First-principles data

Task: estimate the MACE-MPA-0 (machine-learned potential) result for PbGaSnH (P3m1).
Answer: volume per atom 21.8 Å³/atom

Task: estimate the r²SCAN result for Fe6SnGe (P4/mmm).
Answer: volume per atom 13.2 Å³/atom

Measurements on CuS (P63/mmc) find a volume of 17.01 Å³/atom (diffraction).
Q: What does GGA-PBE give for CuS (I41/acd) (no spin)?
A: The volume per atom is 15.8 Å³/atom.

Task: estimate the r²SCAN result for RbSeO2F (Pc).
Answer: volume per atom 18.4 Å³/atom

Task: estimate the r2SCAN+rVV10 result for Rb2AgRhI6 (I4/m) (no spin).
Answer: volume per atom 35.6 Å³/atom

Q: What does LDA give for TiW2N3 (P-6m2)?
A: The volume per atom is 9.6 Å³/atom.

Experimentally, BiPO4 (P21/m) has a volume of 13.44 Å³/atom (diffraction).
Q: What does r²SCAN give for BiPO4 (Cmcm)?
A: The volume per atom is 14.3 Å³/atom.

Task: estimate the r²SCAN result for La2Zr2As2O3 (I4/mmm).
Answer: volume per atom 19.5 Å³/atom

As measured, unstrained IrO2 (P42/mnm) has a volume of 10.68 Å³/atom (diffraction).
Q: What does optB88-vdW give for rutile-type IrO2 (-1.5% biaxial strain in the (100) plane)?
A: The volume per atom is 10.8 Å³/atom.

Q: What does PET-OMat-S (machine-learned potential) give for TiZr2N3 (P-3m1)?
A: The volume per atom is 11.3 Å³/atom.

In experiments on CaTe (Fm-3m) at ambient pressure, the volume is 31.93 Å³/atom (diffraction).
Q: What does LDA give for B1 CaTe (at 1.5 GPa)?
A: The volume per atom is 29.3 Å³/atom.

Q: What does revPBE+D3(BJ) give for Ca2SO (P4/mmm)?
A: The volume per atom is 18.4 Å³/atom.